Within PET-OMAD-S (machine-learned potential), ordered Hf0.5Zr1.5Hg [P4mm] is found to have an average volume per atom of 21.5 Å^3/atom. Cs2LiMnCl6 [C2/m] was studied in r2SCAN+U+rVV10, where its average volume per atom equals 26.5 Å^3/atom. Within r2SCAN meta-GGA, La4CuAg3 [P4/mmm] is found to have an average volume per atom of 26.9 Å^3/atom. Cs2CaMnF6 [Fm-3m] was studied in r2SCAN+U, where its average volume per atom equals 17.3 Å^3/atom. Na2Sc2As2O [I4/mmm] (under uniaxial strain of +3.6% in the [001] direction) was studied in DFT (PBEsol), where its average volume per atom equals 20.2 Å^3/atom. Within r2SCAN+U+rVV10, CsNa2TiBr6 [P1] is found to have an average volume per atom of 31.6 Å^3/atom. Within r2SCAN meta-GGA, YAuZn [Pnma] is found to have an average volume per atom of 20.3 Å^3/atom. NbNi4 [I4/m] was studied in DFT-LDA, where its average volume per atom equals 11.4 Å^3/atom. Within HSEsol, HgCd2Se2S [Cmc21] is found to have an average volume per atom of 26.9 Å^3/atom. germania [I4_1/amd] was studied in r2SCAN meta-GGA, where its average volume per atom equals 10.3 Å^3/atom. Experimentally, GeO2 (P42/mnm) has a volume of 9.23 Å³/atom (diffraction). Zn3Be3Se4S2 [P1] was studied in r2SCAN meta-GGA, where its average volume per atom equals 18.8 Å^3/atom. Within r2SCAN meta-GGA, Y4MgAuZn2 [R-3m] is found to have an average volume per atom of 23.8 Å^3/atom. Within r2SCAN meta-GGA, MgZrMn4 [F-43m] is found to have an average volume per atom of 13.4 Å^3/atom. Within r2SCAN+U, a random alloy of Ni0.875Mg0.125O [Fm-3m] is found to have an average volume per atom of 9.2 Å^3/atom. Within PET-OMAD-S (machine-learned potential), In3Ga2BP6 [P3m1] is found to have an average volume per atom of 21.2 Å^3/atom. Within r2SCAN meta-GGA, Ba6IrPd2 [Pnnm] is found to have an average volume per atom of 44.2 Å^3/atom. Sr2GdMoO6 [P2_1/c] was studied in r2SCAN meta-GGA, where its average volume per atom equals 14.1 Å^3/atom. scheelite-type yttrium orthovanadate was studied in r2SCAN+rVV10, where its average volume per atom equals 11.7 Å^3/atom. Experiment gives YVO4 (I41/amd) a volume of 13.28 Å³/atom (diffraction). Within r2SCAN meta-GGA, Zr4Zn2N [Fd-3m] is found to have an average volume per atom of 17.2 Å^3/atom. Within SevenNet-0 (machine-learned potential), Fe11Si [Cmmm] (pressure: 6 GPa) is found to have an average volume per atom of 11.1 Å^3/atom. Within r2SCAN0, MgYScHfO6 [R3] is found to have an average volume per atom of 12.0 Å^3/atom. Within r2SCAN+rVV10, Tl3Ca2NpTe6 [C2/m] is found to have an average volume per atom of 34.3 Å^3/atom. nickel titanium [P31m] was studied in r2SCAN meta-GGA, where its average volume per atom equals 13.3 Å^3/atom. Experiment gives TiNi (P21/m) a volume of 13.69 Å³/atom (diffraction). Within HSE06 hybrid DFT, ordered Ba0.25Ca0.75S [P4/mmm] (pressure: 2 GPa) is found to have an average volume per atom of 25.1 Å^3/atom.